Computed values

DFT (r2SCAN) run on ordered BaPt2In0.5Ga1.5 (P-4m2) finished: average volume per atom = 21.8 Å^3/atom
DFT (r2SCAN) run on Pb3STe2 (P-3m1) finished: average volume per atom = 31.9 Å^3/atom
DFT (r2SCAN) run on ErZn3P3 (P6_3/mmc) finished: average volume per atom = 19.1 Å^3/atom
DFT (r2SCAN) run on ScV2Fe9 (R-3m) finished: average volume per atom = 13.3 Å^3/atom
DFT (PBE) run on Zr2InC MAX phase finished: average volume per atom = 18.5 Å^3/atom
DFT (r2SCAN) run on SrRuF6 (C2) finished: average volume per atom = 15.6 Å^3/atom
r²SCAN+rVV10 run on CsKCeBr6 (P-31c) finished: average volume per atom = 42.8 Å^3/atom
r²SCAN+rVV10 run on Mg2ZnAs2 (I4_1/acd) finished: average volume per atom = 22.2 Å^3/atom
DFT (PBEsol) run on SnPbSb2O4ICl (Cm), 2:2 superlattice finished: average volume per atom = 19.8 Å^3/atom
DFT (r2SCAN) run on MgGeP2 (I-42d) finished: average volume per atom = 22.1 Å^3/atom
DFT (r2SCAN) run on MAX-phase Ta2GaC, ε_[1-100] = +1.2%, uniaxial finished: average volume per atom = 14.2 Å^3/atom
DFT (r2SCAN) run on W2Mo2Ni (P1), +0.75% (001) biaxial strain finished: average volume per atom = 15.0 Å^3/atom
SevenNet-l3i5 (machine-learned potential) run on ordered W0.5Mo0.5Co (P4/mmm) finished: average volume per atom = 13.1 Å^3/atom
BEEF-vdW run on hcp Zn (P63/mmc) finished: average volume per atom = 16.0 Å^3/atom [experiment: volume = 15.21 Å³/atom (diffraction)]
DFT (r2SCAN) run on SrLaIr2Ga2 (P-3m1) finished: average volume per atom = 23.0 Å^3/atom
r²SCAN+rVV10 run on Ti2Ni (I4/mmm) finished: average volume per atom = 14.3 Å^3/atom [experiment: Ti2Ni (Fd-3m): volume = 14.94 Å³/atom (diffraction)]
SevenNet-0 (machine-learned potential) run on Si4C3Ge (Pmm2) finished: average volume per atom = 12.6 Å^3/atom
DFT (PBEsol) run on Fe2Pt5Zn (I4/mmm), spins alternating (001) planes finished: average volume per atom = 14.0 Å^3/atom
MACE-MPA-0 (a learned potential that was trained on PBE), at its own relaxed structure and not DFT's run on half-Heusler HfPdSn (F-43m) finished: average volume per atom = 21.5 Å^3/atom [experiment: volume = 20.83 Å³/atom (diffraction)]
DFT (r2SCAN) run on Na3TaS4 (Fdd2) finished: average volume per atom = 23.9 Å^3/atom
r²SCAN+rVV10 run on PuS2Cl2 (C2/m) finished: average volume per atom = 26.4 Å^3/atom
DFT (r2SCAN) run on TiCuSiAs (P4/nmm) finished: average volume per atom = 14.6 Å^3/atom
DFT (r2SCAN) run on ScNiZn3 (Pm-3m) finished: average volume per atom = 14.8 Å^3/atom
r²SCAN+rVV10 run on Rb2As3 (Fmmm) finished: average volume per atom = 34.5 Å^3/atom